[r²SCAN] Li8Hf3TiN8 [P-1]: V/N = 9.7 Å^3/atom
[r²SCAN] C14 VBe2 [P63/mmc]: V/N = 9.7 Å^3/atom
[WC] GaBP2 [P-4m2]: V/N = 15.7 Å^3/atom
[r²SCAN] Ir2PdSr4O9 [P1]: V/N = 13.9 Å^3/atom
[r2SCAN+rVV10] P2Se7 [P-1]: V/N = 27.2 Å^3/atom
[r²SCAN] K2Na3B3 [I4/mmm], no spin: V/N = 29.8 Å^3/atom
[MACE-MPA-0 (machine-learned potential)] In4Au5AgSb4 [P-1]: V/N = 25.0 Å^3/atom
[GGA-PBEsol] Al4NiRu3 [Cmmm], under uniaxial strain of +0.8% in the [001] direction: V/N = 12.9 Å^3/atom
[MACE-MPA-0 (machine-learned potential)] SnGe3S2TeSe [Cm], P = 1 GPa: V/N = 24.0 Å^3/atom
[r²SCAN] W3Ta13 [Amm2]: V/N = 17.6 Å^3/atom
[HSE] CoGe4 [P3121]: V/N = 16.0 Å^3/atom
[r²SCAN] AuLaO [P4/nmm]: V/N = 20.7 Å^3/atom
[r²SCAN] Ti2Nb2GeSi [P4mm]: V/N = 16.0 Å^3/atom
[r2SCAN+rVV10] ordered InSe0.5S0.5 [R3m]: V/N = 27.9 Å^3/atom
[HSE06+D3] HgYCsS3 [Cmcm]: V/N = 27.0 Å^3/atom
[r2SCAN+rVV10] Ba2LiAs2 [C2/m]: V/N = 29.0 Å^3/atom
[r2SCAN+rVV10] CdGeAsP [I-42d], random alloy: V/N = 23.5 Å^3/atom
[r²SCAN] PdFrH2 [Cmcm]: V/N = 23.3 Å^3/atom
[r2SCAN+rVV10] Na2Ag3Br8 [C2/m]: V/N = 28.6 Å^3/atom
[MACE-MPA-0 (machine-learned potential)] ZrPt3O [Pm-3m]: V/N = 16.0 Å^3/atom
[r2SCAN+SOC] CoSc2 [I4/mcm]: V/N = 18.5 Å^3/atom [measured: volume = 19.04 Å³/atom (diffraction)]
[HISS] InZnSc2 [Fm-3m]: V/N = 20.6 Å^3/atom
[r²SCAN] Na3VO4 [P63mc]: V/N = 14.9 Å^3/atom
[r²SCAN] ZnAgCa [C2/m]: V/N = 21.8 Å^3/atom
[GGA-PBEsol] MoNaLiSe4 [I-4]: V/N = 31.0 Å^3/atom
[r2SCAN+SOC] Ag6Ca3SrGe2 [R3m]: V/N = 22.6 Å^3/atom
[GGA-PBEsol] Bi5Sb3O14 [P-1]: V/N = 15.1 Å^3/atom
[r²SCAN] PtTa [Pm-3m]: V/N = 16.9 Å^3/atom
[r²SCAN] SrPd4Ag [F-43m]: V/N = 18.4 Å^3/atom
[r²SCAN] Pd12Ni5Co [Cmmm]: V/N = 13.7 Å^3/atom
[SCAN+rVV10] alpha-HgS, under uniaxial strain of +1.5% in the [0001] direction: V/N = 24.6 Å^3/atom [measured: unstrained HgS (P3221): volume = 23.55 Å³/atom (diffraction)]
[r²SCAN] Sn5As6 [P-3m1]: V/N = 26.2 Å^3/atom